Calculated properties

According to DFT-HSE06, Li2PdI6 (space group P-31m) has a calculated band gap of 1.20 eV.
According to DFT-HSE06, CsKTcF6 (space group P-31c) has a calculated band gap of 4.54 eV.
According to DFT-HSE06, Rb3K3ZnF8 (space group R-3m) has a calculated band gap of 6.49 eV.
According to DFT-HSE06, InBPAs (space group P3m1) has a calculated band gap of 0.59 eV.
According to DFT-HSE06, Fr$_3$EuF$_6$ (space group R$\bar{3}$m) has a calculated band gap of 5.08 eV.
At the DFT-HSE06 level, Na$_2$HgSiTe$_4$ (space group I$\bar{4}$2m) shows a calculated band gap of 0.95 eV.
According to DFT-HSE06, Cs$_2$Cu$_2$SeS (space group Amm2) has a calculated band gap of 2.61 eV.
According to HSE06+D3(BJ), W$_2$MoS$_4$Te$_2$ (space group P3m1) has a calculated band gap of 0.26 eV.
At the TASK level, Co$_4$Al$_3$Ge (space group Pmmm) (-1% uniaxial strain along [001]) shows a calculated band gap of 0.00 eV.
At the DFT-HSE06 level, TlMnInCl$_4$ (space group P2$_1$/m) shows a calculated band gap of 3.74 eV.
In experiments on unstrained Cu2ZnGeSe4 (I-4), the band gap is 1.38 eV (powder, diffuse reflectance). At the HISS level, stannite Cu$_2$ZnGeSe$_4$ (space group I$\bar{4}$2m) (-2% biaxial strain in the (001) plane) shows a calculated band gap of 1.48 eV.
Experimentally, HgTe (zincblende, F-43m) has a band gap of 0.0 eV (298 K, zero-gap, direct). At the DFT-HSE06 level, HgTe (space group Pnma) shows a calculated band gap of 0.79 eV.